First-principles data

orthorhombic AgMg5Rh2 (Pbam) was studied in DFT (r2SCAN), where its principal EFG component Vzz at the Rh site equals 1.14 ×10²¹ V/m², its ηQ(Rh) equals 0.51, its principal EFG component Vzz at the Ag site equals 5.01 ×10²¹ V/m² and its ηQ(Ag) equals 0.52. Within DFT (r2SCAN), Pt2RhIn (P4/mmm) is found to have a 5d-projected local density of states at the Fermi level per eV per platinum atom of 0.69, a 4d-projected local density of states at the Fermi level per eV per rhodium atom of 1.28, a 5s-projected local density of states at the Fermi level per eV per indium atom of 0.18 and a 5p-projected local density of states at the Fermi level per eV per indium atom of 0.12. Within r2SCAN+U, cubic Br3Cl4Pu3 (I-43d) is found to have a Cl NQCC (absolute value) of 9.75 MHz and a Cl NQR frequency ν_NQR (highest line) of 4.88 MHz. Within r2SCAN+U, the triclinic MoO5S (0 1 -1) surface (P-1) (S termination above O) is found to have a γ_surf of 0.51 J m-2. Within DFT (r2SCAN), Sc2TiN3 (I4/mmm) is found to have a bulk modulus B0 of 235 GPa. Within r2SCAN with HSE06 band edges, an O monovacancy in triclinic As4La2O9 (P-1) (2i site at (0.15, 0.6, 0.64), under the growth conditions most favorable for the defect) (remark: further charges may be stable) is found to have an E_form at the VBM (q = +2) of -2.43 eV, an E_form at the VBM (q = +1) of -0.24 eV, an E_form at the VBM (q = 0) of 1.79 eV, an E_form at the VBM (q = -1) of 5.32 eV and an E_form at the VBM (q = -2) of 8.97 eV. Within DFT (r2SCAN), Cu2CdSiTe2Se2 (C2) is found to have a V/N of 25.1 Å³/atom. Within DFT (r2SCAN), monoclinic Au4HfPd (C2/m) is found to have a mean net atomic charge of Hf from Bader analysis of 1.91 e, a mean net atomic charge of Pd from Bader analysis of -0.19 e and a mean net atomic charge of Au from Bader analysis of -0.43 e. Within DFT (PBEsol), tetragonal AlNbPd2 (P4/mmm) is found to have an elastic stiffness coefficient c13 of 166.7 GPa, an elastic stiffness coefficient c33 of 259.3 GPa, an elastic stiffness coefficient c44 of 119.2 GPa, a polarization-averaged intraband plasma energy of 5.841 eV, a ħω_p,ab of 6.280 eV and a Drude plasma energy ħω_p along the c axis of 4.844 eV. Within DFT (PBEsol), orthorhombic ordered ZnSe0.5Te0.5 (Pmmn) is found to have a DOS within ~0.2 eV of EF of 0.304 states/eV per atom, a modulus of rigidity (Hill average) of 33.53 GPa, a Young's modulus (Voigt–Reuss–Hill average) of 86.96 GPa, a Poisson's ratio (Voigt–Reuss–Hill average) of 0.297, a longitudinal sound velocity vl (polycrystalline) of 4.119 km s⁻¹ and a transverse wave speed cT in a polycrystalline solid of 2.215 km s⁻¹. Within DFT (r2SCAN), tetragonal AuFeHf2 (P4/mmm) is found to have a V/N of 17.7 Å³/atom. HfO2 (P42/nmc) was studied in r2SCAN, of the electrons alone, at long wavelengths, where its birefringence equals 0.109 and its index of refraction equals 2.175. When HfO2 (phase not stated) is measured, the refractive index is 1.95 (infrared). cubic P6Pd20Sr3 (Fm-3m) was studied in DFT (r2SCAN), where its bare intraband plasma frequency ħω_p equals 2.71 eV, its lowest-energy plasmon equals 15.77 eV, its −ε′/ε″ (633 nm) equals 0.20, its solar absorptance at zero transmittance equals 44 %, its luminous transmittance of a 10 nm thick film equals 35 % and its mean ε2 over 800–2500 nm (interband only, no Drude term) equals 37. Within DFT (r2SCAN), HfZrZn (Fmmm) is found to have a 5d-projected local density of states at the Fermi level per eV per hafnium atom of 0.94, a 4d-projected local density of states at the Fermi level per eV per zirconium atom of 0.89 and a 3d-projected local density of states at the Fermi level per eV per zinc atom of 0.013. triclinic Cl14FrHf (P1) was studied in r2SCAN+rVV10, where its total spin magnetization with SOC equals 0.99 μB per formula unit. Within r2SCAN+rVV10, monoclinic CHN5O3 (Cc) ([001] axis strained uniaxially by -1.6%) is found to have a V/N of 10.5 Å³/atom. As measured, unstrained CHN5O3 (Cc) has a volume of 11.22 Å³/atom (173 K, diffraction). Within DFT (r2SCAN), tetragonal AlCInSc2 (P4/mmm) is found to have an absorptive part of the interband relative permittivity at 0.5 eV of 27, an absorptive part of the interband relative permittivity at 0.75 eV of 30, an absorptive part of the interband relative permittivity at 1 eV of 41, an absorptive part of the interband relative permittivity at 1.25 eV of 32, an absorptive part of the interband relative permittivity at 1.5 eV of 23 and an absorptive part of the interband relative permittivity at 2 eV of 21. Within r2SCAN+U, monoclinic K3MoO6Sc2 (C2/m) is found to have a n(O 2p) per atom summed over filled states of 5.1 and a centroid of the occupied O 2p PDOS (E_VBM = 0) of -3.05 eV. Within r2SCAN+rVV10, the 189Os Mössbauer spectrum of Li2AgOsCl8 (P-1) is found to have an osmium isomer shift δIS (rel. to Ir-189 source) of 0.48 mm/s. Within an optimally tuned hybrid (PBE-based, with a spin-orbit correction), chalcopyrite AgGaSe2 (I-42d) is found to have a calculated lowest direct band gap minus fundamental band gap from the optimally tuned hybrid of 0.00 eV. rhombohedral In8Se3 (R-3m) (with the lattice vectors of Bi8Se3) was studied in r2SCAN+rVV10, where its mean NN distance equals 3.013 Å and its average In-site bond length (first coordination sphere) equals 3.202 Å. rhombohedral Li4P2Sr (R-3m) (temperature: 300 K) was studied in DFT (r2SCAN), where its third-order force as a percentage of the second-order force for classical thermal displacements equals 19, its % of heat-carrying phonon scattering from 4ph processes equals 7 and its tunnelling contribution as a percentage of thermal conductivity equals 6. melt-quenched amorphous 61.7In2O3–15Al2O3–10.3Ga2O3–13.1SnO2 (mol%) was studied in r2SCAN+rVV10 (remark: a learned potential made the glass), where its average Z*(Al) equals 2.80 e, its average Z*(Ga) equals 2.95 e, its average Z*(In) equals 3.22 e, its average Z*(O) equals -2.07 e and its average Z*(Sn) equals 3.95 e. Within DFT (r2SCAN), tetragonal ordered Mg0.5Cd0.5 (P4/mmm) (remark: doubtful) is found to have a Fermi-surface average of vF of 12.91 10⁵ m/s. Within DFT (r2SCAN), tetragonal Ga2NTi6 (I4/mmm) is found to have a ρλ product along the least favorable axis of 41.4 ×10⁻¹⁶ Ω m². hexagonal Au15Pt (P-6m2) was studied in DFT (r2SCAN), where its calculated band-gap energy equals 0.00 eV. Within r2SCAN and r2SCAN+rVV10, monoclinic GePtSe3 (C2/m) is found to have a largest ωLO among the polar modes of 308 cm⁻¹. Pr incorporated on the Ca sublattice in trigonal Ca2Se3Sr (P-3m1) was studied in r2SCAN+rVV10 with HSE06 band edges (remark: 4f levels left out), where its (0/+1) defect level above the top of the valence band equals 2.84 eV and its (0/+1) defect level below the bottom of the conduction band equals 0.12 eV. AuZn3 (Pmmn) was studied in DFT (r2SCAN), where its wavelength of the reflectance dip equals 740 nm and its reflectivity at the bottom of the spectral dip equals 61 %. hexagonal potassium phosphide (K3P) (P63/mmc) was studied in WC, where its calculated lowest direct bandgap equals 0.378 eV. monoclinic Mo3SSe7Ta (Pm) was studied in r2SCAN+D3(BJ), where its E_form equals -0.83 eV per atom. Within DFT (r2SCAN), melt-quenched amorphous 88.5SiO2–4.2Al2O3–7.3TiO2 (mol%) (remark: a learned potential made the glass) is found to have a formation energy of -2.933 eV per atom.